Computed values

formula  space group  case  experiment  functional  result
PdAg2Au8  C2/m  -  -  r²SCAN  convex hull distance ΔE_hull 3 meV/atom; cohesive energy (E_coh) 3.45 eV per atom; total DOS at the Fermi energy 0.28 per eV per atom; bare linear specific-heat coefficient γb 7.3 mJ/(mol K²); volumetric mass density 16.66 g/cm³; SOC-corrected formation energy -0.072 eV per atom
Rh2MnSi  Fm-3m  -  -  r²SCAN  convex hull distance ΔE_hull 0.0 meV/atom; cohesive energy (E_coh) 5.44 eV per atom; total DOS at the Fermi energy 0.27 per eV per atom; bare linear specific-heat coefficient γb 2.56 mJ/(mol K²); volumetric mass density 9.12 g/cm³
Li2MgSi  P-43m  -  -  r²SCAN  S_vib(50 K) 3.6 J/(mol K); S_vib(100 K) 20.0 J/(mol K); S_vib(200 K) 60.0 J/(mol K); S_vib(298 K) 92.4 J/(mol K); S_vib(600 K) 156.8 J/(mol K); S_vib(1000 K) 206.8 J/(mol K)
MoZn3  Pmm2  -  -  PBEsol+DMFT  γ 4.132 mJ/(mol K²)
Fe5Sn  Cmmm  -  -  r²SCAN  convex hull distance ΔE_hull 54 meV/atom; cohesive energy (E_coh) 4.38 eV per atom; total DOS at the Fermi energy 0.68 per eV per atom; bare linear specific-heat coefficient γb 9.54 mJ/(mol K²); volumetric mass density 8.36 g/cm³; SOC-corrected formation energy 0.054 eV per atom
MoAl4  R-3m  -  -  PBEsol+DMFT  γ 5.575 mJ/(mol K²)
WMnB  Pmma  -  -  r²SCAN  convex hull distance ΔE_hull 47 meV/atom; cohesive energy (E_coh) 6.11 eV per atom; total DOS at the Fermi energy 0.44 per eV per atom; bare linear specific-heat coefficient γb 3.15 mJ/(mol K²); volumetric mass density 12.99 g/cm³; SOC-corrected formation energy -0.299 eV per atom
aluminogermanate sodalite Li4Al3Ge3O12Cl  -  -  -  r²SCAN  Cv(50 K) 53 J/(mol K); Cv(100 K) 154 J/(mol K); Cv(200 K) 308 J/(mol K); Cv(298 K) 400 J/(mol K); Cv(600 K) 515 J/(mol K); Cv(1000 K) 550 J/(mol K)
TaPd3  P63/mmc  -  -  PBEsol+DMFT  γ 5.052 mJ/(mol K²)
VB3  R-3m  uniaxially strained by -1.6% along [1-100]  -  PBEsol+DMFT  γ 0.988 mJ/(mol K²)
Y2Pt  Cmc21  -  -  r²SCAN  convex hull distance ΔE_hull 53 meV/atom; cohesive energy (E_coh) 5.59 eV per atom; total DOS at the Fermi energy 0.87 per eV per atom; bare linear specific-heat coefficient γb 6.12 mJ/(mol K²); volumetric mass density 7.87 g/cm³; SOC-corrected formation energy -0.930 eV per atom
TiTa4  R-3m  -3.6% equibiaxial strain in (0001), other strain components zero  -  PBEsol+DMFT  γ 18.660 mJ/(mol K²)
PtPdCo2Ni2  Imm2  -  -  PBEsol+DMFT  γ 148.50 mJ/(mol K²)
Heusler Pd2HfAl  -  -  -  r2SCAN, harmonic  upper-to-lower edge frequency ratio of the lowest phonon band gap (r2SCAN, 1 if no gap) 1.54; ZPVE (r²SCAN) 24.9 meV/atom; vib. entropy (298 K, r2SCAN) 162.8 J/(mol K)
ZnSe  -  -  standard entropy = 16.8 cal/(mol K) (298 K), highest zone-centre phonon = 205 cm⁻¹ (zinc blende, powder, 300 K, Raman scattering)  r2SCAN, harmonic  vib. entropy (298 K, r2SCAN) 72.0 J/(mol K); max. phonon frequency at q = 0 (r2SCAN, without NAC) 204 1/cm; wavenumber of the largest imaginary mode at the r²SCAN level (written as negative, 0 if absent) 0 1/cm; minimum optical phonon frequency at q = 0 (r2SCAN, imaginary given as negative) 204 1/cm; first moment of the normalized r2SCAN phonon density of states 154 1/cm; ZPVE (r²SCAN) 28.7 meV/atom
TaPd9Sb2  P4/mmm  -  -  r²SCAN  convex hull distance ΔE_hull 52 meV/atom; cohesive energy (E_coh) 4.56 eV per atom; total DOS at the Fermi energy 0.68 per eV per atom; bare linear specific-heat coefficient γb 19.2 mJ/(mol K²); volumetric mass density 11.95 g/cm³; SOC-corrected formation energy -0.393 eV per atom
Co2HfSi2  Fmmm  -  -  PBEsol+DMFT  γ 7.580 mJ/(mol K²)
Ti5Co  P63/mmc  -  -  r²SCAN  convex hull distance ΔE_hull 100 meV/atom; cohesive energy (E_coh) 4.73 eV per atom; total DOS at the Fermi energy 1.15 per eV per atom; bare linear specific-heat coefficient γb 16.32 mJ/(mol K²); volumetric mass density 5.18 g/cm³
Pt3Si2  Cmcm  -  -  r²SCAN  convex hull distance ΔE_hull 71 meV/atom; cohesive energy (E_coh) 5.94 eV per atom; total DOS at the Fermi energy 0.30 per eV per atom; bare linear specific-heat coefficient γb 3.55 mJ/(mol K²); volumetric mass density 14.21 g/cm³; SOC-corrected formation energy -0.634 eV per atom
Sr4Pt2Cu  R-3m  -  -  r²SCAN  convex hull distance ΔE_hull 92 meV/atom; cohesive energy (E_coh) 3.73 eV per atom; total DOS at the Fermi energy 0.61 per eV per atom; bare linear specific-heat coefficient γb 10.01 mJ/(mol K²); volumetric mass density 6.70 g/cm³; SOC-corrected formation energy -0.487 eV per atom
Pd5Au2Te  I4/mmm  -  -  r²SCAN  convex hull distance ΔE_hull 29 meV/atom; cohesive energy (E_coh) 3.87 eV per atom; total DOS at the Fermi energy 0.62 per eV per atom; bare linear specific-heat coefficient γb 11.60 mJ/(mol K²); volumetric mass density 13.37 g/cm³; SOC-corrected formation energy -0.162 eV per atom
NbNi2As3  P-6m2  -  -  PET-MAD, harmonic, on a structure that the potential relaxed and DFT didn't  ω_upper/ω_lower of the lowest phonon gap (MLIP, 1 if none) 1; vibrational zero-point energy calculated with a machine learning force field 32.6 meV/atom; harmonic lattice entropy at 298 K from ML force field phonons 189.0 J/(mol K)
Pb(OH)I  Pnma  -  -  r²SCAN  Cv(50 K) 39.6 J/(mol K); Cv(100 K) 55.2 J/(mol K); Cv(200 K) 70.8 J/(mol K); Cv(298 K) 78.8 J/(mol K); Cv(600 K) 87.6 J/(mol K); Cv(1000 K) 91.2 J/(mol K)
CoPdZn2  P4/mmm  -  -  r²SCAN  convex hull distance ΔE_hull 88 meV/atom; cohesive energy (E_coh) 3.19 eV per atom; total DOS at the Fermi energy 0.24 per eV per atom; bare linear specific-heat coefficient γb 2.28 mJ/(mol K²); volumetric mass density 9.30 g/cm³